First-principles data

With r²SCAN+rVV10, we obtain for CaMgBi₂ intermetallic (No. 139) an energy above the ground-state hull of 37 meV per atom, a crystal binding energy relative to isolated atoms of 2.92 eV per atom, a N(EF) of 0.23 per eV per atom, a bare Sommerfeld coefficient of 2.20 mJ/(mol K²), a volumetric mass density of 6.81 g cm⁻³ and a SOC-corrected formation energy of -0.622 eV per atom.
With DFT (r2SCAN), we obtain for Hf2Zr7 (P-62m) an energy above the ground-state hull of 54 meV per atom, a crystal binding energy relative to isolated atoms of 5.81 eV per atom, a N(EF) of 1.07 per eV per atom, a bare Sommerfeld coefficient of 22.77 mJ/(mol K²), a volumetric mass density of 7.95 g cm⁻³ and a SOC-corrected formation energy of 0.033 eV per atom.
Calculations on the cobalt iridium chloride CoIrCl₆ (No. 1) with r²SCAN+U+rVV10 yield an energy above the ground-state hull of 0.0 meV per atom, a N(EF) of 0.60 per eV per atom, a bare Sommerfeld coefficient of 11.28 mJ/(mol K²), a volumetric mass density of 4.33 g cm⁻³ and a SOC-corrected formation energy of -0.786 eV per atom.
With DFT (r2SCAN), we obtain for the protactinium uranium sulfide PaU₂S₆ (No. 71) an energy above the ground-state hull of 0.0 meV per atom, a crystal binding energy relative to isolated atoms of 5.77 eV per atom, a N(EF) of 0.32 per eV per atom, a bare Sommerfeld coefficient of 6.84 mJ/(mol K²), a volumetric mass density of 7.15 g cm⁻³ and a SOC-corrected formation energy of -1.873 eV per atom.
With DFT (r2SCAN), we obtain for LaSc₂Zr intermetallic (No. 123) an energy above the ground-state hull of 88 meV per atom, a crystal binding energy relative to isolated atoms of 4.34 eV per atom, a N(EF) of 1.49 per eV per atom, a bare Sommerfeld coefficient of 14.04 mJ/(mol K²) and a volumetric mass density of 4.88 g cm⁻³.
Calculations on the gold tin silicide Au₈Sn₂Si (No. 12) with DFT (r2SCAN) yield an energy above the ground-state hull of 46 meV per atom, a crystal binding energy relative to isolated atoms of 3.52 eV per atom, a N(EF) of 0.33 per eV per atom, a bare Sommerfeld coefficient of 8.5 mJ/(mol K²), a volumetric mass density of 14.34 g cm⁻³ and a SOC-corrected formation energy of -0.011 eV per atom.
Calculations on SrAu₃Zn₂ intermetallic (No. 63) with DFT (r2SCAN) yield an energy above the ground-state hull of 6 meV per atom, a crystal binding energy relative to isolated atoms of 3.05 eV per atom, a N(EF) of 0.30 per eV per atom, a bare Sommerfeld coefficient of 4.20 mJ/(mol K²), a volumetric mass density of 10.73 g cm⁻³ and a SOC-corrected formation energy of -0.556 eV per atom.
With DFT (r2SCAN), we obtain for the vanadium manganese phosphide VMnP (No. 189) an energy above the ground-state hull of 10 meV per atom, a crystal binding energy relative to isolated atoms of 4.51 eV per atom, a N(EF) of 0.51 per eV per atom, a bare Sommerfeld coefficient of 3.57 mJ/(mol K²) and a volumetric mass density of 6.29 g cm⁻³.
With DFT (r2SCAN), we obtain for Fe2WAl (P4/mmm) an energy above the ground-state hull of 136 meV per atom, a crystal binding energy relative to isolated atoms of 5.26 eV per atom, a N(EF) of 0.36 per eV per atom, a bare Sommerfeld coefficient of 3.40 mJ/(mol K²), a volumetric mass density of 10.08 g cm⁻³ and a SOC-corrected formation energy of -0.025 eV per atom.
Calculations on Cs2NaGeSb2 (Ibam) with r²SCAN+rVV10 yield an energy above the ground-state hull of 36 meV per atom, a crystal binding energy relative to isolated atoms of 2.53 eV per atom, a N(EF) of 0.27 per eV per atom, a bare Sommerfeld coefficient of 3.78 mJ/(mol K²), a volumetric mass density of 4.51 g cm⁻³ and a SOC-corrected formation energy of -0.477 eV per atom.
Calculations on VWRh₆ intermetallic (No. 123) with DFT (r2SCAN) yield an energy above the ground-state hull of 24 meV per atom, a crystal binding energy relative to isolated atoms of 5.99 eV per atom, a N(EF) of 0.58 per eV per atom, a bare Sommerfeld coefficient of 10.88 mJ/(mol K²), a volumetric mass density of 12.85 g cm⁻³ and a SOC-corrected formation energy of -0.327 eV per atom.
Calculations on La8RuAl2 (C2/m) with DFT (r2SCAN) yield an energy above the ground-state hull of 39 meV per atom, a crystal binding energy relative to isolated atoms of 4.34 eV per atom, a N(EF) of 0.80 per eV per atom, a bare Sommerfeld coefficient of 20.8 mJ/(mol K²) and a volumetric mass density of 6.29 g cm⁻³.
Calculations on the calcium palladium phosphide Ca₃Pd₄P₄ (No. 47) with DFT (r2SCAN) yield an energy above the ground-state hull of 0.0 meV per atom, a crystal binding energy relative to isolated atoms of 4.35 eV per atom, a N(EF) of 0.29 per eV per atom, a bare Sommerfeld coefficient of 7.4 mJ/(mol K²) and a volumetric mass density of 5.54 g cm⁻³.
With r²SCAN+rVV10, we obtain for the nickel aluminum telluride NiAlTe (No. 160) an energy above the ground-state hull of 22 meV per atom, a crystal binding energy relative to isolated atoms of 4.21 eV per atom, a N(EF) of 0.21 per eV per atom, a bare Sommerfeld coefficient of 1.47 mJ/(mol K²), a volumetric mass density of 6.02 g cm⁻³ and a SOC-corrected formation energy of -0.486 eV per atom.
With DFT (r2SCAN), we obtain for the rubidium radium iridium oxide RbRa₂IrO₆ (No. 14) an energy above the ground-state hull of 15 meV per atom, a crystal binding energy relative to isolated atoms of 4.59 eV per atom, a N(EF) of 0.33 per eV per atom, a bare Sommerfeld coefficient of 7.8 mJ/(mol K²), a volumetric mass density of 7.72 g cm⁻³ and a SOC-corrected formation energy of -1.813 eV per atom.
Calculations on the barium titanium oxide Ba₂Ti₂O₅ (No. 47) with r²SCAN+U yield an energy above the ground-state hull of 34 meV per atom, a N(EF) of 0.14 per eV per atom, a bare Sommerfeld coefficient of 2.88 mJ/(mol K²) and a volumetric mass density of 5.77 g cm⁻³.
With DFT (r2SCAN), we obtain for ScNi₅Al₂ intermetallic (No. 139) an energy above the ground-state hull of 21 meV per atom, a crystal binding energy relative to isolated atoms of 4.84 eV per atom, a N(EF) of 0.33 per eV per atom, a bare Sommerfeld coefficient of 6.24 mJ/(mol K²) and a volumetric mass density of 6.72 g cm⁻³.
Calculations on the yttrium palladium gallium germanide Y₂Pd₄GaGe₃ (No. 115) with DFT (r2SCAN) yield an energy above the ground-state hull of 28 meV per atom, a crystal binding energy relative to isolated atoms of 4.75 eV per atom, a N(EF) of 0.49 per eV per atom, a bare Sommerfeld coefficient of 11.5 mJ/(mol K²) and a volumetric mass density of 8.13 g cm⁻³.
Calculations on CuAu2Sn4 (C2/m) with DFT (r2SCAN) yield an energy above the ground-state hull of 15 meV per atom, a crystal binding energy relative to isolated atoms of 3.47 eV per atom, a N(EF) of 0.31 per eV per atom, a bare Sommerfeld coefficient of 5.11 mJ/(mol K²), a volumetric mass density of 9.82 g cm⁻³ and a SOC-corrected formation energy of -0.079 eV per atom.
With r²SCAN+rVV10, we obtain for nickel diselenide (NiSe2) (No. 164) an energy above the ground-state hull of 5 meV per atom, a crystal binding energy relative to isolated atoms of 3.78 eV per atom, a N(EF) of 0.43 per eV per atom, a bare Sommerfeld coefficient of 3.06 mJ/(mol K²) and a volumetric mass density of 6.64 g cm⁻³. Experimentally, NiSe2 (Pa-3) has a Sommerfeld coefficient of 8.49 mJ/(mol K²) (by heat capacity). Experimentally, NiSe2 (pyrite, Pa-3) has a density of 6.792 g/cm³ (powder, X-ray).
With DFT (r2SCAN), we obtain for EuYIn₂ intermetallic (No. 123) an energy above the ground-state hull of 4 meV per atom, a crystal binding energy relative to isolated atoms of 3.38 eV per atom, a N(EF) of 0.72 per eV per atom, a bare Sommerfeld coefficient of 6.76 mJ/(mol K²) and a volumetric mass density of 6.89 g cm⁻³.
Calculations on Sr₃In₃Sn intermetallic (No. 12) with DFT (r2SCAN) yield an energy above the ground-state hull of 99 meV per atom, a crystal binding energy relative to isolated atoms of 2.84 eV per atom, a N(EF) of 0.42 per eV per atom, a bare Sommerfeld coefficient of 7.00 mJ/(mol K²), a volumetric mass density of 5.12 g cm⁻³ and a SOC-corrected formation energy of -0.581 eV per atom.
Calculations on BaLa₂Zn intermetallic (No. 123) with DFT (r2SCAN) yield an energy above the ground-state hull of 75 meV per atom, a crystal binding energy relative to isolated atoms of 2.95 eV per atom, a N(EF) of 0.88 per eV per atom, a bare Sommerfeld coefficient of 8.28 mJ/(mol K²) and a volumetric mass density of 5.24 g cm⁻³.
With DFT (r2SCAN), we obtain for pyrite-type rhodium ditelluride (RhTe2) an energy above the ground-state hull of 37 meV per atom, a crystal binding energy relative to isolated atoms of 3.76 eV per atom, a N(EF) of 0.66 per eV per atom, a bare Sommerfeld coefficient of 4.65 mJ/(mol K²), a volumetric mass density of 8.66 g cm⁻³ and a SOC-corrected formation energy of -0.421 eV per atom. Measurements on it find a density of 8.84 g/cm³ (pyrite, polycrystal).
With DFT (r2SCAN), we obtain for Zr₃Pd₇ intermetallic (No. 12) an energy above the ground-state hull of 60 meV per atom, a crystal binding energy relative to isolated atoms of 5.33 eV per atom, a N(EF) of 0.51 per eV per atom, a bare Sommerfeld coefficient of 12.1 mJ/(mol K²) and a volumetric mass density of 10.22 g cm⁻³.
Calculations on Al2CrS4 (Imma) with DFT (r2SCAN) yield an energy above the ground-state hull of 33 meV per atom, a crystal binding energy relative to isolated atoms of 4.33 eV per atom, a N(EF) of 0.07 per eV per atom, a bare Sommerfeld coefficient of 1.12 mJ/(mol K²) and a volumetric mass density of 3.05 g cm⁻³. Measurements on Al2CrS4 (spinel, Fd-3m) find a density of 3.18 g/cm³ (X-ray density).
Calculations on Ba4MnSb4 (P42/nmc) with r²SCAN+rVV10 yield an energy above the ground-state hull of 101 meV per atom, a crystal binding energy relative to isolated atoms of 3.65 eV per atom, a N(EF) of 0.49 per eV per atom, a bare Sommerfeld coefficient of 10.44 mJ/(mol K²), a volumetric mass density of 5.08 g cm⁻³ and a SOC-corrected formation energy of -1.044 eV per atom.
With DFT (r2SCAN), we obtain for ZnAl₄ intermetallic (No. 166) an energy above the ground-state hull of 17 meV per atom, a crystal binding energy relative to isolated atoms of 3.15 eV per atom, a N(EF) of 0.34 per eV per atom, a bare Sommerfeld coefficient of 4.05 mJ/(mol K²) and a volumetric mass density of 3.67 g cm⁻³.
With DFT (r2SCAN), we obtain for Ti₄PdIn₅ intermetallic (No. 123) an energy above the ground-state hull of 22 meV per atom, a crystal binding energy relative to isolated atoms of 3.80 eV per atom, a N(EF) of 0.54 per eV per atom, a bare Sommerfeld coefficient of 12.8 mJ/(mol K²) and a volumetric mass density of 7.68 g cm⁻³.
With DFT (r2SCAN), we obtain for the barium platinum germanide BaPtGe (No. 198) an energy above the ground-state hull of 0.0 meV per atom, a crystal binding energy relative to isolated atoms of 4.89 eV per atom, a N(EF) of 0.21 per eV per atom, a bare Sommerfeld coefficient of 1.44 mJ/(mol K²), a volumetric mass density of 8.59 g cm⁻³ and a SOC-corrected formation energy of -1.000 eV per atom.
Calculations on Hf₃Zr₂Ni₂ intermetallic (No. 12) with DFT (r2SCAN) yield an energy above the ground-state hull of 33 meV per atom, a crystal binding energy relative to isolated atoms of 5.95 eV per atom, a N(EF) of 0.80 per eV per atom, a bare Sommerfeld coefficient of 13.23 mJ/(mol K²), a volumetric mass density of 10.33 g cm⁻³ and a SOC-corrected formation energy of -0.272 eV per atom.
With DFT (r2SCAN), we obtain for La2Pd5Ga (I4mm) an energy above the ground-state hull of 90 meV per atom, a crystal binding energy relative to isolated atoms of 4.69 eV per atom, a N(EF) of 0.30 per eV per atom, a bare Sommerfeld coefficient of 5.68 mJ/(mol K²) and a volumetric mass density of 8.86 g cm⁻³.